DFT results

KSr3Ge4 (space group Pmm2)
functional: PBEsol
formation enthalpy: -0.5 eV per atom

AlAg (space group P4/nmm)
functional: PBEsol
product of resistivity and electron mean free path in the ab plane: 6.693 10⁻¹⁶ Ω m²
out-of-plane (c-axis) ρλ product: 11.63 10⁻¹⁶ Ω m²

Li₆SnGe₂O₉ (space group C2)
functional: r2SCAN
E_b (hydrogenic donor): 48.19 meV
a_B* of a hydrogen-like donor: 10.3 Å
static dielectric constant for point-charge screening: 14.4

Fe₄AlGe₃ (space group R3), double counting: fixed, kelvin: 600
functional: PBEsol+DMFT at 600 K with a fixed double counting
share of the density of states projected onto magnetic ions at the poorer gap edge in dynamical mean-field theory (0 if there is no gap or a wide band sets it): 0.0 %

cooperite (PtS), +0.5% strain applied along the [001] axis
functional: PBE
cell volume per atom: 19 Å³/atom
experiment: unstrained PtS (P42/mmc): volume = 18.36 Å³/atom (diffraction)

zinc-blende BP (space group F-43m)
functional: PET-OMAD-S (machine-learned potential)
cell volume per atom: 12 Å³/atom
experiment: volume = 11.77 Å³/atom (diffraction)

FeRhReO₆ (space group P4̄2₁m)
functional: r2SCAN+rVV10
net magnetization: 0.0 μB/atom

RbLaTi₂O₆ (space group Pmm2)
functional: r2SCAN
mass density: 5.61 g/cm^3
atomization energy per atom: 6.41 eV per atom

Ti₃Fe₂Co₂Sn (space group R3̄m)
functional: PBEsol
mass density: 7.84 g/cm^3
DOS at E_F: 0.32 per eV per atom

Rb₂H(OH) (space group Cm)
functional: r2SCAN+rVV10
formation enthalpy: -1.0 eV per atom

RuIr (space group P4/mmm)
functional: LDA
wavenumber of the lowest-lying optical phonon at the Brillouin zone centre (negative if imaginary): 159.4 cm⁻¹

SnTe2, sheet, two layers, parallel, Te over a deeper Te
functional: PBE+D3(BJ)
bilayer E_bind per unit area: 0.492 J m-2

FeAl₂F₉ (space group P3̄m1)
functional: r2SCAN+U
cell volume per atom: 13 Å³/atom

CoHg2 (space group P4/mmm)
functional: r2SCAN
formation enthalpy: 0.3 eV per atom

Zn₃BeS₄ (space group I4̄2m)
functional: HSE06
theoretical energy gap: 4.1 eV

EuGe2-type BaSi₂
functional: PBE
electronic DOS in a window of about ±0.2 eV centered on the Fermi energy: 0.356 states/eV per atom
mean carrier speed at the Fermi energy: 5.871 10⁵ m/s

W₃Nb₂ (space group I4/mmm)
functional: SevenNet-0 (machine-learned potential)
elastic stiffness constant C11: 284.4 GPa
elastic stiffness constant C12: 234.8 GPa
elastic stiffness constant C13: 211.9 GPa
elastic stiffness constant C33: 293.4 GPa
elastic stiffness constant C44: -16.36 GPa

zinc-blende ZnS, -1.5% strain applied along the [001] axis
functional: PBEsol
remark: without LO-TO splitting
highest optical phonon frequency at Γ: 283 cm⁻¹
experiment: unstrained ZnS (F-43m): highest zone-centre phonon = 278 cm⁻¹ (at 16 K, by Raman scattering)

CsAu₃Te₂ (space group P3̄m1)
functional: r2SCAN
m_e*: 0.31 m0

HfTcP (space group Pnma)
functional: PBE
mass density: 10.99 g/cm^3
decomposition energy (negative if stable): 78 meV atom⁻¹
atomization energy per atom: 6.56 eV per atom
DOS at E_F: 0.49 per eV per atom

WZ AlAs, substitutional Te on the As site (Te_As), 1-in-24 replacement
functional: r2SCAN+D4
remark: doubtful: it includes the strain energy of another functional's geometry
substitution energy: 1.6 eV

ReAl₂ (space group P6₃/mmc)
functional: r2SCAN+SOC
remark: doubtful: it includes the strain energy of another functional's geometry
formation enthalpy: 0.3 eV per atom

YOCl (space group R-3m), (0001) surface
functional: r2SCAN+D4
surface ionization potential (IP): 8.3 eV

NaCl-type BaTe, -1.5% strain applied along the [110] axis
functional: PBE+D3(BJ)
cell volume per atom: 42 Å³/atom
experiment: unstrained BaTe (Fm-3m): volume = 42.62 Å³/atom (diffraction)

Ir3Te6I2 (space group R-3)
functional: r2SCAN
mass density: 9.21 g/cm^3
atomization energy per atom: 3.51 eV per atom
DOS at E_F: 0.19 per eV per atom

CaMgTl₂ (space group Fm3̄m)
functional: r2SCAN
net magnetization: 0.0 μB/atom

Li₂Zn₂GeTe₅ (space group C2)
functional: r2SCAN with spin-orbit coupling
spin-orbit split-off energy Δ_SO (r2SCAN): 0.830 eV
spin splitting at the top of the valence band with the r2SCAN meta-GGA: 12 meV
r2SCAN Rashba coefficient α_R at the valence band maximum: 0.33 eV Å
uniaxial share of the spin texture around the valence band maximum, calculated with r2SCAN: 95 %
overall proportion of VBM spin polarization along one axis from r2SCAN: 80 %

PbSb₂Te₄, free-standing 2D crystal, bilayer, 0° twist, Te atop Te
functional: rev-vdW-DF2
theoretical direct gap E_g,dir: 0.722 eV

beta-HgS
functional: r2SCAN
formation enthalpy: -0.2 eV per atom
experiment: formation enthalpy = -53.6 kJ/mol (metacinnabar, 298.15 K)

Li₂NbOCl₄ (space group C2/m)
functional: r2SCAN+rVV10
mass density: 2.91 g/cm^3
decomposition energy (negative if stable): 43 meV atom⁻¹
atomization energy per atom: 4.35 eV per atom

beta-CdP2 (space group P43212)
functional: r2SCAN
mass density: 4.13 g/cm^3
decomposition energy (negative if stable): -46 meV atom⁻¹
atomization energy per atom: 2.82 eV per atom
experiment: CdP2 (tetragonal): density = 4.19 g/cm³

CaZrCo₄Si₄(010) surface (space group C2/m), d_slab = 7.6 Å
functional: r2SCAN
work function Φ: 4.3 eV